Calculations on ThCr2Si2-type SrCo2P2 in I4/mmm (double counting: fixed, kelvin: 600) with PBEsol+DMFT at 600 K with a fixed double counting, paramagnetic yield a paramagnetic DMFT band gap of 0.0 eV, a DMFT mass enhancement of 1.4, a DMFT Sommerfeld coefficient Cel/T per formula unit of 21.5 mJ/(mol K²), a maximum persistent local moment μ_loc (one Cartesian component, paramagnetic DMFT) of 0.3 μ_B and a largest instantaneous local magnetic moment along one axis from DMFT of 1.40 μ_B. In the lab, SrCo2P2 (I4/mmm) shows a Sommerfeld coefficient of 39.6 mJ/(mol K²). With a learned potential, harmonic, on a structure that the potential relaxed and DFT didn't, we obtain for Cs₂CN₄ in Pnma, No. 62 an upper edge divided by lower edge of the lowest-frequency gap in the phonon spectrum computed with a machine-learning force field (1 without a gap) of 3.39, a MLIP zero-point energy E_ZPE of 74.3 meV per atom and a vibrational entropy at 298 K by a learned potential of 258.3 J/(mol K). Calculations on theta-Al2Cu in I4/mcm (at 3 GPa) with PBEsol yield an entropy at 298.15 K of 81.18 J/(mol K). With PBEsol, quasi-harmonic to first order, at constant pressure, with the electrons' part, if any, we obtain for La3LuO in Pm-3m a constant-pressure heat capacity at room temperature calculated with PBEsol of 123.5 J/(mol K). Calculations on Zr₅Bi₃P in P6₃/mcm, No. 193 with a learned potential, quasi-harmonic to first order, at constant pressure, on a structure that the potential relaxed and DFT didn't yield a Cp at room temperature (MLIP) of 216.9 J/(mol K). With PET-OMAD-S (machine-learned potential), we obtain for sudburyite (PdSb) in P63/mmc a minimum optical phonon frequency ω_min at the Γ point (imaginary modes negative) of 89.35 cm-1, a mean coefficient of linear thermal expansion at room temperature of 12.38 ×10⁻⁶ K⁻¹, an in-plane (⊥ c) coefficient of linear thermal expansion at room temperature of 8.424 ×10⁻⁶ K⁻¹, an αc at room temperature of 20.30 ×10⁻⁶ K⁻¹, a Grüneisen γ(300 K) of 2.084 and a heat capacity Cp at room temperature of 49.58 J/(mol K). With harmonic phonons (r²SCAN, with PBEsol's Born charges), we obtain for Cu₂CdB₂O₆ in P2₁/c, No. 14 a r²SCAN-calculated S_vib at 298 K of 206 J/(mol K), a r2SCAN frequency of the softest cell-doubling mode (imaginary shown as negative) of 19 cm-1, a highest q = 0 phonon frequency from the analytic part of the r2SCAN dynamical matrix of 1519 cm-1, an avg. phonon freq. (DFT, r2SCAN) of 483 cm-1, a zero-point energy EZP from r2SCAN phonons of 89.7 meV per atom and a max. imag. phonon freq. (r2SCAN, listed as negative, 0 if none) of 0 cm-1. Calculations on ordered Zr₀.₅Hf₀.₅O₂ in I4₁/a, No. 88 with PET-OMAD-S (machine-learned potential) yield an entropy at 298.15 K of 58.71 J/(mol K). With PET-OMAD, quasi-harmonic to first order, at constant pressure (on a structure that the potential relaxed and DFT didn't), we obtain for Ca3Ag3Ge2As in P-62m a Cp at room temperature (MLIP) of 222.3 J/(mol K). Calculations on YbTe in Fm-3m with r²SCAN+rVV10, quasi-harmonic to first order, at constant pressure, with the electrons' part, if any yield a CP (r²SCAN, T = 300 K) of 50.8 J/(mol K). With PBEsol, we obtain for hexagonal La2O2S in P-3m1 (at 4 GPa) an entropy at 298.15 K of 126.35 J/(mol K). With PET-MAD, harmonic (on a structure that the potential relaxed and DFT didn't), we obtain for BaNi₂GeP in Pnma, No. 62 an upper edge divided by lower edge of the lowest-frequency gap in the phonon spectrum computed with a machine-learning force field (1 without a gap) of 1.03, a MLIP zero-point energy E_ZPE of 33.8 meV per atom, a vibrational entropy at 298 K by a learned potential of 167.0 J/(mol K) and a harmonic heat capacity at 298 K by a learned potential of 115.0 J/(mol K). With PBEsol, we obtain for bcc Sr a mean coefficient of linear thermal expansion at room temperature of 25.24 ×10⁻⁶ K⁻¹, a Grüneisen γ(300 K) of 1.181, a heat capacity Cp at room temperature of 26.23 J/(mol K) and an entropy at 298.15 K of 54.58 J/(mol K). Experiment gives Sr (Fm-3m) a Grüneisen parameter of 0.9 and a heat capacity of 6.39 cal/(mol K) (298 K). Experiment gives Sr (fcc, Fm-3m) a linear thermal expansion coefficient of 23 10⁻⁶/K (293 K) and a standard entropy of 12.5 cal/(mol K). With PET-OMat, quasi-harmonic to first order, at constant pressure (on a structure that the potential relaxed and DFT didn't), we obtain for PrOs2B2 in Fddd a Cp at room temperature (MLIP) of 102.5 J/(mol K). With PBEsol, we obtain for wurtzite BP (at p = 4 GPa) a minimum optical phonon frequency ω_min at the Γ point (imaginary modes negative) of 207.8 cm-1, a mean coefficient of linear thermal expansion at room temperature of 2.430 ×10⁻⁶ K⁻¹, an in-plane (⊥ c) coefficient of linear thermal expansion at room temperature of 2.356 ×10⁻⁶ K⁻¹, an αc at room temperature of 2.578 ×10⁻⁶ K⁻¹, a Grüneisen γ(300 K) of 0.636 and a heat capacity Cp at room temperature of 28.82 J/(mol K). Experiment gives BP (F-43m) at ambient pressure a linear thermal expansion coefficient of 2.9 10⁻⁶/K (300 K). Experiment gives BP (cubic, F-43m) at ambient pressure a heat capacity of 29.6 J/(mol K). Experiment gives BP (zinc blende, F-43m) at ambient pressure a linear thermal expansion coefficient of 3.2 10⁻⁶/K (300 K, single-crystal XRD plus neutron powder diffraction). Experiment gives BP (zincblende, F-43m) at ambient pressure a linear thermal expansion coefficient of 3.65 10⁻⁶/K. Calculations on In₂AlAs₃ in I4̄m2, No. 119 with PBEsol yield a minimum optical phonon frequency ω_min at the Γ point (imaginary modes negative) of 51.14 cm-1, a mean coefficient of linear thermal expansion at room temperature of 4.729 ×10⁻⁶ K⁻¹, a Grüneisen γ(300 K) of 0.588, a heat capacity Cp at room temperature of 139.98 J/(mol K) and an entropy at 298.15 K of 211.98 J/(mol K). With self-consistent phonons (a learned potential corrected by PBEsol, on DFT's structure as the potential relaxed it when warm), we obtain for TaO₂(ClO₂) in P2₁, No. 4 (temperature: 300) a SCPH phonon free energy at room temperature using a machine-learned potential corrected to PBEsol of 31.6 meV per atom, a SCPH phonon entropy at room temperature using a machine-learned potential corrected to PBEsol of 133.2 J/(mol K) and a temperature above which SCPH gives no imaginary phonon modes (PBEsol-corrected potential) of 0.0 K. Calculations on VAlB₄ in Immm, No. 71 with a learned potential, quasi-harmonic to first order, at constant pressure, on a structure that the potential relaxed and DFT didn't yield a Cp at room temperature (MLIP) of 91.8 J/(mol K). Calculations on chalcopyrite CuGaTe₂ in I4̄2d, No. 122 with PBEsol yield a minimum optical phonon frequency ω_min at the Γ point (imaginary modes negative) of 55.00 cm-1, a mean coefficient of linear thermal expansion at room temperature of 8.141 ×10⁻⁶ K⁻¹, a Grüneisen γ(300 K) of 0.919, a heat capacity Cp at room temperature of 96.48 J/(mol K) and an entropy at 298.15 K of 161.08 J/(mol K). Experiment gives it a linear thermal expansion coefficient of 6.9 10⁻⁶/K. Calculations on ZnAl2GeN4 in I-4 (element: Ge) with r²SCAN+rVV10, harmonic, at constant volume yield a harmonic phonon specific heat Cph at 298 K using the r2SCAN functional of 128.8 J/(mol K). Calculations on ordered Mg₀.₂₅Zn₀.₇₅O in Pm3̄m, No. 221 with PET-OMAD-S (machine-learned potential) yield a mean coefficient of linear thermal expansion at room temperature of 16.34 ×10⁻⁶ K⁻¹, a Grüneisen γ(300 K) of 2.374, a heat capacity Cp at room temperature of 43.28 J/(mol K) and an entropy at 298.15 K of 42.70 J/(mol K). Calculations on LiAlS₂ in Pna2₁, No. 33 with a learned potential, harmonic, on a structure that the potential relaxed and DFT didn't yield an upper edge divided by lower edge of the lowest-frequency gap in the phonon spectrum computed with a machine-learning force field (1 without a gap) of 1.19, a MLIP zero-point energy E_ZPE of 55.4 meV per atom and a vibrational entropy at 298 K by a learned potential of 87.2 J/(mol K). Calculations on YCoC in P4₂/mmc, No. 131 with PET-OMat, quasi-harmonic to first order, at constant pressure (on a structure that the potential relaxed and DFT didn't) yield a Cp at room temperature (MLIP) of 61.5 J/(mol K). Calculations on Cu in Fm3̄m, No. 225 with PBEsol yield a mean coefficient of linear thermal expansion at room temperature of 14.26 ×10⁻⁶ K⁻¹, a Grüneisen γ(300 K) of 2.039, a heat capacity Cp at room temperature of 24.25 J/(mol K) and an entropy at 298.15 K of 31.28 J/(mol K). Experimentally, it has a linear thermal expansion coefficient of 16.5 10⁻⁶/K (wire), a Grüneisen parameter of 2.04 (at normal volume (V/V0 = 1)), a heat capacity of 24.5 J/(mol K) (solid) and a standard entropy of 33.1 J/(mol K) (fcc, 298 K).